We ran r²SCAN + spin-orbit coupling on cubic V$_{6}$CoGe (Pm$\bar{3}$, #200) and found that its V orbital moment for magnetization along the c axis is -0.004 μ_B, its Co orbital moment for magnetization along the c axis is 0.039 μ_B and its orbital moment of V for a-axis magnetisation is -0.002 μ_B.
When monoclinic Pb$_{2}$Ti$_{3}$O$_{8}$ (C2/m, #12) is calculated with r²SCAN+rVV10, the Ti–O nearest-neighbor distance is 1.92 Å and the Pb–O nearest-neighbor distance is 2.30 Å.
We ran HSE06 on SrZnCr(PO4)2 (P-1) and found that its largest sphere-integrated Cr moment magnitude is 3.08 μ_B.
When hcp Re is calculated with vdW-DF2, the C33 is 566 GPa, the C44 is 130 GPa and the C66 is 146 GPa. When Re (P63/mmc) is measured, the C33 is 682.82 GPa (hcp, single crystal, 298 K, adiabatic), the C44 is 168.5 GPa (hexagonal, single crystal, 293 K, ultrasonic) and the C66 is 171.4 GPa (hexagonal, single crystal, 298 K).
We ran r2SCAN on CoNi2B2 (Pnnm) and found that its modulus of rigidity (G) is 113 GPa and its tensile modulus is 297 GPa.
When chalcopyrite ZnSnAs2 (I-42d) is calculated with PBEsol, the average volume per atom is 25.1 Å^3/atom. In the lab, it shows a volume of 25.04 Å³/atom (diffraction).
When a fluorine atom occupying an oxygen lattice site in epsilon-MoO$_{3}$ (site 2e at 0.6 0.25 0.18, in equilibrium with the phases into which the crystal would decompose) is calculated with r²SCAN+rVV10 with HSE06 band edges (remark: further charges may be stable), the E$_{form}$ at the VBM (q = +1) is -2.08 eV and the E$_{form}$ at the VBM (q = 0) is 0.05 eV.
When monoclinic Pd$_{2}$Cu$_{2}$Ag$_{2}$Au (C2/m, #12) is calculated with r2SCAN, the Pd 4d PDOS at E$_{F}$ (states/eV/Pd atom) is 0.31, the Cu 3d PDOS at E$_{F}$ (states/eV/Cu atom) is 0.082, the Ag 4d PDOS at E$_{F}$ (states/eV/Ag atom) is 0.051 and the Au 5d PDOS at E$_{F}$ (states/eV/Au atom) is 0.061.
When rhombohedral CoSc$_{7}$Cl$_{12}$ (R$\bar{3}$, #148) is calculated with r2SCAN, the linear pressure coefficient of E$_{g}$ is -70.6 meV/GPa, the theoretical volumetric deformation potential of the energy gap is 2.03 eV, the theoretical direct-gap volume deformation potential a$_{V}$ is 1.86 eV and the bulk modulus is 28.8 GPa.
We ran r²SCAN+rVV10 on monoclinic C$_{10}$H$_{10}$Cl$_{4}$MnN$_{2}$ (C2/c, #15) and found that its maximum phonon frequency is 3275 cm-1, its ω$_{LO}$,max at Γ is 3275 cm-1, its phonon band center is 1032 cm-1, its Debye temperature θ$_{D}$ from the average phonon frequency is 1979 K, its width of the largest phonon bandgap is 1504 cm-1 and its ZPE is 191.9 meV atom⁻¹.
When YSc2S3 (P-3m1) is calculated with LAK, the theoretical VBM–CBM gap is 0.00 eV.
We ran PBEsol on rhombohedral Hg$_{3}$Be$_{2}$S$_{5}$ (R3m, #160) (-1% uniaxial strain along [0001]) and found that its average volume per atom is 20.5 Å^3/atom.
We ran r2SCAN on orthorhombic Y$_{3}$PdZn$_{3}$ (Imm2, #44) and found that its electric field gradient V$_{zz}$ at Pd is 12.8 ×10²¹ V/m², its Pd quadrupolar asymmetry parameter η$_{Q}$ is 0.09, its unsigned quadrupole coupling constant (QCC) of Pd is 204 MHz and its highest Pd NQR frequency is 61.1 MHz.
We ran r²SCAN+rVV10 with HSE06 band edges on Fdd2 Ba3P4(010) on F-43m GaAs(110) and found that its valence band discontinuity ΔE$_{v}$ (positive if higher in Ba$_{3}$P$_{4}$) is 0.386 eV and its conduction band discontinuity ΔE$_{c}$ (positive if higher in Ba$_{3}$P$_{4}$) is 0.151 eV.
When orthorhombic Ti$_{2}$V$_{2}$Ga$_{3}$ (Cmmm, #65) is calculated with r2SCAN, the electric field gradient V$_{zz}$ at Ti is 2.91 ×10²¹ V/m², the Ti quadrupolar asymmetry parameter η$_{Q}$ is 0.40, the unsigned quadrupole coupling constant (QCC) of Ti is 17.4 MHz, the highest Ti NQR frequency is 3.66 MHz, the electric field gradient V$_{zz}$ at V is -1.39 ×10²¹ V/m² and the V quadrupolar asymmetry parameter η$_{Q}$ is 0.84.
We ran r²SCAN+U on tetragonal MgFeTiO$_{4}$ (P4$_{1}$, #76) and found that its E above hull is 23 meV atom⁻¹ and its density ρ is 4.13 g/cc.